We ran GW (G0W0@r²SCAN) on trigonal arsenic sulfoiodide (AsSI) (space group P3m1, #156) (cell parameters taken from SbSI) and found that its calculated band gap Eg is 1.96 eV.
When orthorhombic CrMnSb2O8 (space group Cmmm, #65) (+1.5% shear deformation between [010] and [100]) is calculated with hybrid DFT (HSE06), the calculated band gap Eg is 1.98 eV.
We ran r²SCAN+U on triclinic Ag2CoPdF6 (space group P-1, #2) and found that its calculated band gap Eg is 1.45 eV.
When orthorhombic LiSnNO (space group Pmmn, #59) (cell parameters taken from LiTiNO) is calculated with r²SCAN-L, the calculated band gap Eg is 2.52 eV.
When hexagonal Ti4C2SbTe (space group P-6m2, #187) is calculated with hybrid DFT (HSE06), the calculated band gap Eg is 0.00 eV.
We ran LDA (VWN) on cubic Ti2TaCd (space group Fm-3m, #225) and found that its calculated band gap Eg is 0.00 eV.
When tetragonal PtNi2Al (space group I-4m2, #119) is calculated with PBEsol+DMFT, the calculated band gap Eg is 0.00 eV.
We ran DFT (r2SCAN) on 4H-strontium manganite (space group P63/mmc, #194) and found that its calculated band gap Eg is 2.44 eV. As measured, SrMnO3 (4H hexagonal perovskite, P63/mmc) has a band gap of 2.5 eV (film, UV-Vis transmission).
We ran MS1 on Bi12HfO20 (space group I23) and found that its calculated band gap Eg is 2.57 eV.
We ran hybrid DFT (HSE06) on triclinic copper(II) tantalate (CuTa2O6) (space group P-1, #2) (remark: not the ground state) and found that its calculated band gap Eg is 3.49 eV. Experimentally, CuTa2O6 (phase not stated) has a band gap of 2.4 eV.
When Al2C (space group P63/mmc) is calculated with hybrid DFT (HSE06), the calculated band gap Eg is 0.39 eV.
We ran HISS+SOC on trigonal V2Ni (space group P-3m1, #164) and found that its calculated band gap Eg is 0.00 eV.
When cryolite-type sodium hexafluoromanganate(III) is calculated with hybrid DFT (HSE06), the calculated band gap Eg is 3.60 eV.
When monoclinic Ti2Pd8Zn (space group C2/m, #12) is calculated with DFT (r2SCAN), the calculated band gap Eg is 0.00 eV.
We ran hybrid DFT (HSE06) on orthorhombic BaHoAgSe3 (space group Cmcm, #63) (remark: 4f levels left out) and found that its calculated band gap Eg is 2.03 eV.
When tetragonal RbMg4AsP2 (space group P4/mmm, #123) is calculated with r²SCAN+rVV10, the calculated band gap Eg is 1.44 eV.
When alpha-gallium nitride is calculated with r²SCAN0, the calculated band gap Eg is 4.33 eV. As measured, it has a band gap of 3.4 eV (bulk).
We ran r²SCAN+rVV10 on monoclinic K2Ag2CaCl6 (space group C2/m, #12) and found that its calculated band gap Eg is 3.45 eV.
When a random solid solution of Ge0.25Pt0.75O2 (space group P42/mnm, #136) is calculated with hybrid DFT (HSE06) (remark: The cell didn't keep the structure that is given, since the atoms of one kind of site moved 0.22 Å together, so its values are those of a distorted form), the calculated band gap Eg is 2.47 eV.
We ran DFT (r2SCAN) on monoclinic Ta2Nb4Si3C3 (space group C2/c, #15) and found that its calculated band gap Eg is 0.00 eV.
We ran vdW-DF-C09 on orthorhombic Ti3Pb (space group Cmcm, #63) and found that its calculated band gap Eg is 0.00 eV.
We ran r²SCAN+rVV10 on Tl3AcBi2Te6 (space group C2/m) and found that its calculated band gap Eg is 0.97 eV.
When trigonal CuRhAl3 (space group P3m1, #156) is calculated with HSE12s, the calculated band gap Eg is 0.00 eV.
When U5Si4 (space group P6/mmm) is calculated with DFT (r2SCAN), the calculated band gap Eg is 0.00 eV.